Calculated properties

VTiHfN3(010) (Imm2, no. 44) (film 8.7 angstroms in thickness) was studied in r²SCAN (remark: doubtful), where its work function equals 2.67 eV.
An ultrathin sheet of SnPb3I8 (P2/m, no. 10) (N = 2 layers) was studied in PET-MAD-S 1.6+D3(BJ) (machine-learned potential), where its cleavage energy equals 0.18 J/m2.
MoTaN2 (P-6m2, no. 187) was studied in PET-OMat-S (machine-learned potential), where its elastic constant C44 equals 162.0 GPa, its Poisson's ratio (Hill average) equals 0.278, its longitudinal speed of sound in a polycrystal equals 7.068 km/s, its transverse speed of sound in a polycrystal equals 3.918 km/s and its elastic Debye temperature equals 592.3 K.
Within VASP (PBEsol), Li-doped ZnSe (10^19 cm⁻³) grown at 600 °C with an anion share of 1 is found to have a log10 of the holes per cm³ of 18.66 and a supersaturation of -0.210 eV.
Within r²SCAN, ZrMg2Sc3Si4 (Amm2, no. 38) is found to have a density of 3.48 g/cm³, an energy above competing phases of 17 meV/atom, a cohesive energy of 4.70 eV/atom and a states at Fermi level of 0.29 per eV per atom.
Within r²SCAN0, LiCl (F-43m) is found to have a calculated band gap of 8.50 eV. Experimentally, LiCl (rock-salt, Fm-3m) has a band gap of 9.5 eV (approximate).
Within HSE, CsSrAs (P-62m) is found to have a calculated least direct gap of 0.75 eV.
KCaCeSbO6 (R3) was studied in HSE, where its calculated band gap equals 4.05 eV.
CuPS3 (P4_2/mnm, no. 136) was studied in r²SCAN, where its share of the lattice thermal conductivity that is tunnelling between modes at 300 K by the Boltzmann equation in r2SCAN equals 4 %, its ratio of the best direction's lattice thermal conductivity to the worst's at 300 K by the Boltzmann equation in r2SCAN equals 1.07, its lattice thermal conductivity in its worst direction at 300 K by the Boltzmann equation in r2SCAN equals 3.14 W/(m K), its mean width of the phonons, as a share of their frequency, at 300 K by the Boltzmann equation in r2SCAN equals 3.0 %, its lattice thermal conductivity in its best direction at 300 K by the Boltzmann equation in r2SCAN equals 3.34 W/(m K) and its free path beyond which half of the heat is carried at 300 K by the Boltzmann equation in r2SCAN equals 91.0 nm.
LaAsS (P4/nmm) was studied in r²SCAN, where its density equals 5.73 g/cm³, its energy above competing phases equals 50 meV/atom, its cohesive energy equals 5.11 eV/atom and its states at Fermi level equals 0.07 per eV per atom.
Within r²SCAN+rVV10, barium monoferrite (Fe2BaS4) is found to have a density-of-states mass of the electrons of 7.55 mₑ, an electron mass in the lightest direction of 2.66 mₑ, an electron mass in the heaviest direction of 3.20 mₑ, an electrons' distance to the next band at their edge of 0.22 eV, a density-of-states mass of the holes of 6.90 mₑ and a hole mass in the lightest direction of 0.78 mₑ.
An ultrathin sheet of VSSe was studied in HSE, where its largest spin moment on one atom equals 1.233 μB.
Within r²SCAN, CoMnSi (P6_3/mmc, no. 194) is found to have a density of states within about 0.4 eV of the Fermi level of 0.646 states/eV per atom, a spin polarisation near the Fermi level of -18.50 % and a largest spin moment on one atom of 2.788 μB. In the lab, CoMnSi (Pnma) shows an ordered moment of 2.6 μB (for Mn, 4.2 K, neutron diffraction).
cubic lithium iodide (uniaxial strain ε = +2% along [001]) was studied in GGA-PBEsol, where its energy relative to the unstrained cell equals 1.038 meV/atom and its uniaxial stress, positive in tension equals 0.676 GPa.
A sheet of tetradymite-type Bi2Te2Se (R-3m) (2 layers) was studied in r²SCAN+D3(BJ), where its cleavage energy equals 0.31 J/m2.
argutite (germanium(IV) oxide) (under biaxial strain of +0.5% in the (001) plane) was studied in optB86b-vdW, where its energy relative to the unstrained cell equals 0.397 meV/atom and its mean in-plane stress, positive in tension equals 1.744 GPa.